First-principles data

[r²SCAN] Zr2Pd4ZnAl (space group P-3m1): unscreened Drude plasma energy = 4.49 eV, minimum unscreened ħω_p over polarizations = 4.00 eV, lowest volume plasmon energy Ep = 13.07 eV, solar absorptance of an opaque sample = 45 %, luminous transmittance of a 10 nm thick film = 32 %, width of the hyperbolic frequency range = 0.00 eV
[rSCAN] BaSrIr2O6 (space group P3m1, trigonal): average DOS within approximately ±0.4 eV of the Fermi level = 0.437 states/eV per atom
[r²SCAN] CaZnGe (space group P63/mmc, hexagonal): main component Vzz of the EFG tensor at Ca = -0.02 ×10²¹ V/m², main component Vzz of the EFG tensor at Zn = 11.1 ×10²¹ V/m², zinc electric field gradient (EFG) asymmetry parameter = 0.00, abs(CQ) for Zn = 32.7 MHz, frequency of the uppermost Zn NQR line = 9.82 MHz, main component Vzz of the EFG tensor at Ge = -0.95 ×10²¹ V/m²
[r²SCAN] YCu9Ag2 (space group R-3m, rhombohedral): bulk modulus B = 127 GPa
[r²SCAN] TiTc (space group Pm-3m, cubic): electrical resistivity at 300 K = 8.1 μΩ-cm
[r²SCAN] Sc2MgPd2 (space group Immm, orthorhombic): main component Vzz of the EFG tensor at Sc = -1.40 ×10²¹ V/m², scandium electric field gradient (EFG) asymmetry parameter = 0.16, abs(CQ) for Sc = 7.46 MHz, frequency of the uppermost Sc NQR line = 1.59 MHz, main component Vzz of the EFG tensor at Mg = 2.77 ×10²¹ V/m², magnesium electric field gradient (EFG) asymmetry parameter = 0.53
[r2SCAN with HSE06 band edges] CuZn3InS5 (space group P1, triclinic), hydrogen interstitial (H_i), in the growth limit that most favours this defect: formation energy with the Fermi level at midgap = 1.50 eV
[r²SCAN] Ta2Sn (space group P63/mmc), on the lattice of Ta2Al (remark: without LO-TO splitting): ω_max(Γ) = 259 cm^-1
[r²SCAN] La3Cu2Ge3 (space group Cmcm): intensity reflection coefficient at 450 nm = 44 %, intensity reflection coefficient at 550 nm = 47 %, intensity reflection coefficient at 633 nm = 49 %, intensity reflection coefficient at 650 nm = 50 %
[HSE] molybdenite (MoS2) (space group P63/mmc, hexagonal), vacancy–tantalum complex (VMo–TaMo) (remark: Ta_Mo–v_Mo(-3) may not be converged; another spin is within 0.1 eV): total magnetization for charge state q = -3 = 2 μB
[r2SCAN+rVV10] Mg2(CH2O2N)(BO3) (space group C2, monoclinic): bulk modulus B = 33 GPa
[r2SCAN+rVV10] Ca3Cu2Zn2P4 (space group P-3m1, trigonal): density ρ = 4.12 g/cm^3, E_compound − E_competing phases = 0 meV atom⁻¹, cohesion energy = 3.88 eV atom⁻¹
[r2SCAN+U] AgW(PO4)2 (space group C2/m, monoclinic): oxygen 2p occupation number per atom = 5.0, DOS-weighted average of E − E_VBM over occupied O 2p states = -4.61 eV
[r²SCAN] NdRhSi3 (space group I4mm, tetragonal): worst-axis resistivity scaling figure of merit ρ0 × λ = 20.6 ×10⁻¹⁶ Ω m²
[r²SCAN] YNi4P2 (space group P42/mnm, tetragonal): phonon energy ħω below which 50% of the resistivity ρ(77 K) arises = 19 meV
[r²SCAN] SrY3S4 (space group Cmmm): DOS(EF) = 0.39 per eV per atom
[r2SCAN+rVV10] silica(101) (I-42d)/tellurium dioxide (101): shortest film–substrate distance = 1.64 angstrom
[r2SCAN + SOC] TaCr3Al2C2 (space group P3m1, trigonal): MAE density = 1.40 MJ/m³, MCA energy = 0.28 meV per magnetic atom
[MS-B86bl] wurtzite CdSe, +1.5% [11-20] uniaxial strain: strain energy = 0.764 meV atom⁻¹, uniaxial normal stress (compression negative) = 0.656 GPa
[r2SCAN+rVV10] Tl2ZrSe3 (space group P21/m, monoclinic): bulk modulus B = 35 GPa
[r²SCAN] CrCu4Rh2Pd (space group P-4m2, tetragonal): magnetization M = 0.29 μB/atom
[r2SCAN+rVV10] CsAlTe2 (space group C2/c): conduction-band density-of-states effective mass = 1.4 m0, effective density of states in the conduction band at 300 K = 4.1e+19 per cm³, CB1–CB2 separation = 0.60 eV, effective hole mass = 1.1 m0, m*_DOS,h = 1.7 m0, valence-band effective DOS at 300 K = 5.4e+19 per cm³
[r²SCAN] Y4PtPS2 (space group P2/m, monoclinic): volume per atom = 22.6 Å3/atom
[r²SCAN] Zn2TeO5 (space group C2/c), at 600 K: grain-interior phonon thermal conductivity parallel to a at 100 nm grain size = 1.7 W/m-K, grain-interior phonon thermal conductivity parallel to b at 100 nm grain size = 1.5 W/m-K, lattice thermal conductivity κL of an individual 100 nm crystallite along the c axis = 2.2 W/m-K
[r²SCAN] Sr4Ag2In (space group R-3m, rhombohedral): DOS(EF) = 0.63 per eV per atom
[r²SCAN] PdAsP (space group Cc, monoclinic): magnetization M = 0.00 μB/atom
[r2SCAN shifted to the HSE06 gap] HfNF (space group R-3m, rhombohedral): long-wavelength refractive index = 2.25, electronic part of the relative permittivity (εel) = 5.08, refractive index n (λ = 589 nm) = 2.31, birefringence Δn at long wavelengths = 0.108, refractive-index anisotropy at 589 nm = 0.118, Abbe value = 29
[r²SCAN] pyrite-type SiN2: ΔEf = -0.63 eV atom⁻¹
[DD-r2SCANH] Rb2Na2ZrS3Se (space group P1, triclinic), in the Cs2Na2ZrS3Se lattice: calculated electronic band gap = 5.16 eV
[r2SCAN+rVV10] wolframite-type MgMoO4: calculated minimum vertical band gap = 2.920 eV [experiment: MgMoO4 (C2/m): band gap 4.97 eV (single crystal, optical absorption edge)]
[HSE] PdPb2 (space group I4/mcm, tetragonal), in the PdIn2 lattice: lowest Γ-point phonon frequency excluding acoustic modes (imaginary reported as negative) = 65.38 cm^-1
[r2SCAN+rVV10] K2PdI4 (space group I4/mmm, tetragonal): in-plane (ab) hole effective mass = 0.55 m0, hole effective mass along the c axis = 4.6 m0